Simulation summary

We ran PBEsol+SOC on FeCo2In4 (space group I4/mmm, No. 139) (remark: doubtful) and found that its density of states within about 0.4 eV of the Fermi level is 0.765 states/eV per atom, its largest spin moment on one atom is 1.858 μB and its largest orbital moment on one atom, in size is 0.089 μB.
We ran r2SCAN on YPt2Ga2 (space group P4/nmm) and found that its density of states within about 0.4 eV of the Fermi level is 0.463 states/eV per atom.
When Ta3WS6Se2 (space group Imm2, No. 44) is calculated with HSE06+D3(BJ), the density of states within about 0.4 eV of the Fermi level is 0.394 states/eV per atom.
When the Sr_{La} defect in CaLa3Bi4 (space group Pm-3m, No. 221) (1 in 12) is calculated with r2SCAN, the density of states within about 0.4 eV of the Fermi level is 0.807 states/eV per atom.
We ran optB88-vdW on the neutral Sb_{Br} defect in La5Sb3Br (space group P63/mcm, No. 193) (36-atom cell) and found that its density of states within about 0.4 eV of the Fermi level is 0.732 states/eV per atom.
When Ti4InPb (space group Amm2, No. 38) (1 + 1 superlattice) is calculated with r2SCAN, the density of states within about 0.4 eV of the Fermi level is 1.003 states/eV per atom.
We ran PBEsol on the W_{Nb} defect (next to 3 C and 3 N) in Zr3Nb2CN4 (space group Cm, No. 8) (1 in 6) (remark: doubtful: the cell isn't fully relaxed) and found that its density of states within about 0.4 eV of the Fermi level is 0.343 states/eV per atom.
We ran r2SCAN on the neutral V_{Co} defect (14-fold site) in RuCo2Ni3Al6 (space group I4mm, No. 107) (24-atom cell) and found that its density of states within about 0.4 eV of the Fermi level is 0.307 states/eV per atom, its spin polarisation near the Fermi level is -0.66 %, its net spin moment of the cell is 3.652 μB and its largest spin moment on one atom is 1.192 μB.
When Ta4FeCo (space group I422, No. 97) is calculated with LDA (VWN), the density of states within about 0.4 eV of the Fermi level is 1.053 states/eV per atom.
We ran r2SCAN on CoNi4Si10 (space group C2/m, No. 12) and found that its density of states within about 0.4 eV of the Fermi level is 0.200 states/eV per atom.
We ran PBEsol on the Ag_{Ni} defect in Ni2AuSn4 (space group R-3m, No. 166) (1 in 8) and found that its density of states within about 0.4 eV of the Fermi level is 0.389 states/eV per atom.
When MgFe2O3 (space group Immm, No. 71) is calculated with PBEsol+SOC, the density of states within about 0.4 eV of the Fermi level is 0.453 states/eV per atom, the largest spin moment on one atom is 3.568 μB and the largest orbital moment on one atom, in size is 0.069 μB.
When ZrNbB4 (space group Pmma, No. 51) (2 + 2 superlattice) is calculated with TM, the density of states within about 0.4 eV of the Fermi level is 0.263 states/eV per atom.
When PtNiCuAl3 (space group P3m1) is calculated with HISS, the density of states within about 0.4 eV of the Fermi level is 0.195 states/eV per atom.
When KCoF3 (space group P4/mmm) is calculated with r2SCAN+rVV10, the density of states within about 0.4 eV of the Fermi level is 0.697 states/eV per atom and the largest spin moment on one atom is 2.731 μB. Measurements on it find an ordered moment of 3.33 μB (powder, for Co, neutron diffraction).
We ran r2SCAN+D3(BJ)-ATM on LaZnAl (space group Imm2, No. 44) (remark: doubtful: the average over energy may be far from the value at the Fermi level itself, and can even change the other way) and found that its density of states within about 0.4 eV of the Fermi level is 0.509 states/eV per atom.
When C15 ZrCr2 (space group Fd-3m, No. 227) is calculated with HSE03, the density of states within about 0.4 eV of the Fermi level is 0.610 states/eV per atom.
We ran MS-PBEl on Mn3Fe3PdNi (space group Cmcm) and found that its density of states within about 0.4 eV of the Fermi level is 0.697 states/eV per atom, its spin polarisation near the Fermi level is 33.96 % and its largest spin moment on one atom is 3.399 μB.
We ran HSE06 on the Fe_{Rh} defect (next to 2 Cu, 6 Mg and 6 Rh) in Mg5Rh6Cu (space group C2/m, No. 12) (1 in 12) and found that its density of states within about 0.4 eV of the Fermi level is 0.413 states/eV per atom, its spin polarisation near the Fermi level is 0.15 %, its net spin moment of the cell is 3.39 μB and its largest spin moment on one atom is 3.525 μB.
When a neutral Cu-on-Ir antisite in IrCoCuSi (space group F-43m) (32-atom cell) is calculated with r2SCAN, the density of states within about 0.4 eV of the Fermi level is 0.527 states/eV per atom.
When NaRuO3 (space group R-3c, No. 167) is calculated with optB86b-vdW (remark: not the ground state), the density of states within about 0.4 eV of the Fermi level is 0.734 states/eV per atom, the spin polarisation near the Fermi level is 6.82 % and the largest spin moment on one atom is 0.410 μB.
We ran vdW-DF3-opt2 on Sr2TiPd3As4 (space group P-4m2, No. 115) and found that its density of states within about 0.4 eV of the Fermi level is 0.483 states/eV per atom.
We ran r2SCAN on Mn substituting for Ti in TiS (space group P-6m2) (1 in 18) and found that its density of states within about 0.4 eV of the Fermi level is 0.315 states/eV per atom, its spin polarisation near the Fermi level is 17.45 %, its net spin moment of the cell is 2.765 μB and its largest spin moment on one atom is 3.830 μB.
When MnGaSn (space group I4/mmm, No. 139) (spins ferromagnetic) is calculated with r2SCAN, the density of states within about 0.4 eV of the Fermi level is 0.438 states/eV per atom, the spin polarisation near the Fermi level is -30.07 % and the largest spin moment on one atom is 3.626 μB.
We ran PBEsol on Pd2AuTe6 (space group P-31m, No. 162) (P-31m order with 67% unlike pairs) and found that its density of states within about 0.4 eV of the Fermi level is 0.493 states/eV per atom.
When Au14ZnIn (space group P4/mmm, No. 123) is calculated with r2SCAN+SOC, the density of states within about 0.4 eV of the Fermi level is 0.316 states/eV per atom.
When the Sc_{Hf} defect in Ti2Hf2MoC5 (space group R-3m, No. 166) (1 in 8) is calculated with r2SCAN, the density of states within about 0.4 eV of the Fermi level is 0.212 states/eV per atom.
We ran r2SCAN+SOC on Nb2Mo2AlC3 (space group P63/mmc, No. 194) and found that its density of states within about 0.4 eV of the Fermi level is 0.447 states/eV per atom.
We ran r2SCAN+rVV10 on the Fe_{Co} defect in YCo2Si2 (space group I4/mmm, No. 139) (10% Fe) and found that its density of states within about 0.4 eV of the Fermi level is 0.480 states/eV per atom.
When half-Heusler HfRuSb is calculated with PBEsol, the density of states within about 0.4 eV of the Fermi level is 1.023 states/eV per atom.
We ran r2SCAN on Ni substituting for Fe (site 2 of 2) in Fe2CoPt3 (space group P4/mmm) (25% Ni) and found that its density of states within about 0.4 eV of the Fermi level is 0.765 states/eV per atom, its spin polarisation near the Fermi level is -60.06 %, its net spin moment of the cell is 16.75 μB and its largest spin moment on one atom is 3.288 μB.
When GaVSe4 (space group P-1) is calculated with LDA, the density of states within about 0.4 eV of the Fermi level is 0.481 states/eV per atom and the largest spin moment on one atom is 0.001 μB.